Calculated properties

We ran r²SCAN on epsilon-NiIn [P6/mmm] and found that its calculated density is 8.46 g/cm^3, its signed distance to the hull of all other phases (positive above) is -33 meV atom⁻¹, its E_coh is 3.75 eV/atom and its DOS(EF) is 0.42 per eV per atom.
When B11 ZrAg is calculated with PBEsol, the calculated density is 8.531 g/cm^3, the average distance from each atom to its closest neighbor is 2.878 Å, the unit-cell edge length a is 3.445 Å, the lattice parameter c is 6.530 Å and the mean distance between the zirconium site and the 12 closest atoms is 3.112 Å. Experimentally, it has a = 3.468, c = 6.603 Å (diffraction).
We ran LDA on kotulskite (PdTe) [P63/mmc] (+0.75% biaxial strain in the (0001) plane) and found that its calculated band gap is 0.00 eV. When unstrained PdTe (P63/mmc) is measured, the band gap is 0 eV (a metal, no gap).
We ran PBE on TaMoN2 [P4/mmm] and found that its magnetic moment is 0.00 μB/atom.
When zinc-blende AlP [F-43m] is calculated with HSE06, the calculated band gap is 2.30 eV. Measurements on it find a band gap of 2.45 eV (300 K, indirect).
We ran HSE06 on K2SrNb2O7 [I4/mmm] and found that its formation energy is -2.71 eV/atom.
We ran PBEsol on Cr2TaNbO8 [Imm2] and found that its calculated density is 6.55 g/cm^3.
When TaRe2 [P-3m1] is calculated with PBE, the average volume per atom is 16.0 Å3/atom.
We ran r²SCAN on SrNiGe2 [Cmcm] and found that its calculated density is 6.13 g/cm^3, its signed distance to the hull of all other phases (positive above) is -8 meV atom⁻¹, its E_coh is 4.10 eV/atom and its DOS(EF) is 0.51 per eV per atom.
We ran r2SCAN+rVV10 on MoO3 [Pm] and found that its average volume per atom is 13.5 Å3/atom. Experiment gives MoO3 (Pnma) a volume of 12.68 Å³/atom (293 K, diffraction).
We ran PBEsol+DMFT at 600 K with a fixed double counting on TiCrGeC [P63mc] (double counting: fixed, kelvin: 600) and found that its magnetic-ion contribution to the states at the poorer edge of the DMFT gap (0 if there is no gap or a wide band sets it) is 0.0 %.
We ran r2SCAN+rVV10 on Sc2GeTe [R-3m] and found that its calculated density is 5.21 g/cm^3, its signed distance to the hull of all other phases (positive above) is 20 meV atom⁻¹, its E_coh is 4.95 eV/atom and its DOS(EF) is 0.14 per eV per atom.
We ran PET-OMAD-S (machine-learned potential) on Al2NP [R3m] and found that its elastic stiffness c44 is 52.73 GPa, its Poisson's ratio from the Hill-averaged bulk and shear moduli is 0.284, its estimated Vickers hardness (empirical correlation) is 8.729 GPa, its vL (polycrystal) is 8.355 km/s, its polycrystalline shear wave velocity is 4.587 km/s and its Debye temperature ΘD from the average sound velocity is 618.0 K.
When Li2CaTa2O7 [I4/mmm] is calculated with HSE06, the calculated minimum direct band gap is 4.19 eV.
We ran RPBE on K2PtP2 [Cmcm] (compare: mixture) and found that its volume V from the Hammer–Hansen–Nørskov functional (RPBE) is 29.03 Å3/atom and its ΔEf (RPBE) is -0.547 eV/atom.
When BAl2P2As [I-4m2] is calculated with PBEsol, the lowest optical phonon frequency at Γ (imaginary shown as negative) is 91.81 cm⁻¹, the lattice thermal conductivity (κxx + κyy + κzz)/3 at 300 K is 24.17 W/m·K, the 300 K lattice thermal conductivity (LTC) transverse to the c axis is 28.94 W/m·K and the directionally averaged lattice thermal conductivity at 300 K without isotope scattering is 24.30 W/m·K.
When As2Te2Se [R-3m] is calculated with r2SCAN+D4, the formation energy is -0.04 eV/atom.
We ran r²SCAN on Pa3Ni6Ga5 [Immm] and found that its signed distance to the hull of all other phases (positive above) is 61 meV atom⁻¹ and its DOS(EF) is 0.60 per eV per atom.
When CaSn2Br6 [P-31m] is calculated with DD-r2SCANH with spin-orbit coupling, the difference between the lowest direct and fundamental band gaps (E_dir − Eg) in DD-r2SCANH is 0.00 eV.
We ran DD-r2SCANH with spin-orbit coupling on CaLu2H4O2 [Imm2] and found that its difference between the lowest direct and fundamental band gaps (E_dir − Eg) in DD-r2SCANH is 0.00 eV.
We ran PBE on La2Pd2Cd [P4/mbm] and found that its calculated density is 7.97 g/cm^3, its signed distance to the hull of all other phases (positive above) is -23 meV atom⁻¹, its E_coh is 4.09 eV/atom and its DOS(EF) is 0.68 per eV per atom.
We ran r2SCAN+rVV10 on TiS3 [P21/m] and found that its calculated EP at the smallest direct gap is 0.00 eV and its calculated energy of the absorption threshold above the fundamental gap is 0.56 eV.
When K-doped Cu2O (10^19.6 cm⁻³) grown at 600 °C with an anion share of 0.65 is calculated with VASP (PBEsol with hybrid band edges), the acceptor ionisation energy is 0.145 eV.
We ran LDA+SOC on GaAlP2 [P-4m2] ((001) in-plane biaxial strain of -1%) and found that its directionally averaged hole effective mass (harmonic mean) is 0.315 m0.